Crystal  Symmetry  System  Theory  Atomic volume [Å³ per atom]  expt.
Rb2Cs2HFBr2  P2/m, #10  -  DFT-PBEsol  34  -
AlCs3Te3  P21/c, #14  -  r²SCAN+rVV10  44  volume = 44.95 Å³/atom (293 K, diffraction)
CoFePd2  Imm2, #44  -  DFT-PBEsol  13  -
SbAs  R3m, #160  -  rev-vdW-DF2  26  SbAs (R-3m): volume = 25.35 Å³/atom (diffraction)
C10H4Cl2N2S  P-1  -  r²SCAN+rVV10  12  volume = 13.25 Å³/atom (299 K, diffraction)
NbOBrI2  C2/m, #12  at 4 GPa  r²SCAN+D3(BJ)  26  -
NiMg2SrF8  Cmmm, #65  -  r²SCAN+U  13  -
pyrite-type SiN2  -  +2.4% biaxial strain in the (001) plane  DFT-HSE06  7  -